Compound  Space group  Case  Theory  Remark  Result  measured
hexagonal Na2Co(PO4)F  P63/m, no. 176  -  r2SCAN+U  -  hole mass (in the ab plane) 38 m_e; hole mass (along c) 3.4 m_e  -
monoclinic Y2ZnGe  P21/m, no. 11  -  DFT-r2SCAN  -  states at the Fermi level per eV per atom of its element (Y 4d) 0.95; states at the Fermi level per eV per atom of its element (Zn 3d) 0.013; states at the Fermi level per eV per atom of its element (Ge 4s) 0.009; states at the Fermi level per eV per atom of its element (Ge 4p) 0.14  -
trigonal Ba2Co2F11  P32, no. 145  -  r2SCAN+U  -  mean Bader charge (Ba) 1.77 e; mean Bader charge (Co) 1.98 e; mean Bader charge (F) -0.68 e  -
tetragonal Mn2InGe  P4/mmm, no. 123  -  DFT (LDA)  -  magnetic moment 0.90 μB/atom  -
ScAuSi  Pnma  -  DFT-HSE06  -  calculated band gap 0.00 eV  -
beta-TiBr3  P63/mcm, no. 193  -  r2SCAN+U+rVV10  -  hole mass (in the ab plane) 14 m_e; hole mass (along c) 1.0 m_e  -
tetragonal PtNi2Al  I-4m2, no. 119  -  r2SCAN+SOC  -  magnetic moment 0.22 μB/atom  -
trigonal KLuMo2O8  P-3m1, no. 164  -  DFT-r2SCAN  -  volume 18.3 Å³/atom  KLuMo2O8 (Pbcn): volume = 14.95 Å³/atom (100 K, diffraction)
trigonal Ca3Al3SbSi2O14  P321, no. 150  -  DFT-r2SCAN  -  gap slope with pressure 46.2 meV/GPa; calculated gap slope with log volume -5.38 eV; calculated least direct gap slope with log volume -5.02 eV; hydrostatic bulk modulus 117 GPa  -
monoclinic Ca2SnO2S2  C2/m, no. 12  -  DFT-r2SCAN  -  field gradient Vzz (O) 8.68 ×10²¹ V/m²; field gradient's asymmetry (O) 0.04; quadrupole coupling size (O) 5.37 MHz; highest NQR line (O) 1.61 MHz; field gradient Vzz (S) -7.45 ×10²¹ V/m²; field gradient's asymmetry (S) 0.28  -
tetragonal KNaSmTaO5  P4/nmm, no. 129  point defect Ti_Ta  r2SCAN with HSE06 band edges  -  emission width at 300 K (electron capture at charge 0) 0.80 eV  -
orthorhombic CaGdNi2Zn  Imm2, no. 44  -  DFT-r2SCAN  -  volume 18.6 Å³/atom  -
BaYMgNbO6  P1  -  DFT-r2SCAN  -  largest shear thickness coupling k2 3.1 %; largest clamped film e31f 0.86 C/m²; largest harvesting figure 3.4 GPa  -
monoclinic LiH2PO2  C2/m, no. 12  -  r2SCAN+rVV10  has imaginary modes; without LO-TO splitting  highest zone-center phonon 2407 cm-1  -
monoclinic BaCoCr2O8  C2/m, no. 12  -  r2SCAN+U  -  magnetic moment 0.25 μB/atom  -
tetragonal Ba5Mg4Ga  P4/mmm, no. 123  -  DFT-PBEsol  -  elastic constant C44 20.60 GPa; Poisson's ratio (Hill average) 0.249; longitudinal speed of sound in a polycrystal 3.040 km/s; transverse speed of sound in a polycrystal 1.757 km/s; elastic Debye temperature 173.5 K  -
tetragonal WNb  P42/mmc, no. 131  -  DFT-HSE06  -  volume 17.0 Å³/atom  -
cubic La2Hf2O7(110) grown on orthorhombic BaSiN2(010)  -  -  r2SCAN+rVV10 with HSE06 band edges  -  valence offset (film less substrate) -3.08 eV; conduction offset (film less substrate) -1.31 eV  -
hexagonal CrMnIr6  P-6m2, no. 187  -  DFT-r2SCAN  -  formation energy -0.20 eV/atom  -
trigonal MgI2(0001) on a hexagonal WSe2(0001) substrate  -  -  r2SCAN+rVV10  -  work of separation 0.216 J/m²; shortest distance across 3.79 Å; interface dipole -0.109 eV  -
orthorhombic Hf3Zr2MnGaSb2  Amm2, no. 38  FM state  MS1  -  magnetic moment 0.38 μB/atom  -
orthorhombic HgGeS  Pmmn, no. 59  -  HSE06 + spin-orbit coupling  -  undoped conductivity over relaxation time (a, 300 K) 46 ×10¹⁸ per Ω m s; undoped conductivity over relaxation time (a, 600 K) 49 ×10¹⁸ per Ω m s; undoped conductivity over relaxation time (a, 900 K) 53 ×10¹⁸ per Ω m s; undoped conductivity over relaxation time (b, 300 K) 37 ×10¹⁸ per Ω m s; undoped conductivity over relaxation time (b, 600 K) 41 ×10¹⁸ per Ω m s; undoped conductivity over relaxation time (b, 900 K) 48 ×10¹⁸ per Ω m s  -
tetragonal ordered KCaSb0.5P0.5  P4mm, no. 99  -  r2SCAN+rVV10  -  electron density of states mass 0.88 m_e; effective density of conduction states at 300 K 2.1e+19 per cm³; distance to the next conduction band 0.30 eV; hole mass 3.2 m_e; hole density of states mass 14 m_e; effective density of valence states at 300 K 1.3e+21 per cm³  -
monoclinic Sc5TiC4  C2/m, no. 12  -  DFT-r2SCAN  metallic, and in good metals electrons carry most of the heat  bulk over shear modulus 1.41; longitudinal sound speed 7.99 km/s; transverse sound speed 4.83 km/s; mean sound speed 5.34 km/s; Debye temperature 645 K; minimum lattice thermal conductivity 1.6 W/(m K)  -
Mn3Cr(PO4)4  P-1  -  r2SCAN+U  -  calculated band gap 0.93 eV  -
BaPdGa2Ge  I4mm  -  DFT-r2SCAN  -  permittivity at 633 nm (ε1) -2.7; permittivity at 633 nm (ε2) 21  -
trigonal Sr2In7  P-3m1, no. 164  -  DFT-r2SCAN  -  states at the Fermi level 0.43 per eV per atom  -
rhombohedral KCd4Sb3  R-3m, no. 166  -  r2SCAN+rVV10  -  field gradient Vzz (K) -0.43 ×10²¹ V/m²; field gradient's asymmetry (K) 0.00; quadrupole coupling size (K) 0.622 MHz; highest NQR line (K) 0.311 MHz  -
triclinic Al11O15N  P1, no. 1  -  DFT-r2SCAN  -  nearest neighbours (Al–O) 1.75 Å; nearest neighbours (Al–N) 1.80 Å  -
rhombohedral CaLa2SnO6  R3, no. 146  -  r2SCAN+rVV10  -  hole mass (harmonic mean over directions) 1.437 m_e  -
Pnma SrCaSn(100) on Cmcm TlI(010)  -  -  r2SCAN+rVV10  -  work of separation 0.80 J/m²; shortest distance across 3.06 Å; interface dipole -1.47 eV  -
tetragonal Sr2UO2N2  I4/mmm, no. 139  -  DFT-r2SCAN  -  mean Bader charge (Sr) 1.58 e; mean Bader charge (U) 2.62 e; mean Bader charge (O) -1.37 e; mean Bader charge (N) -1.52 e  -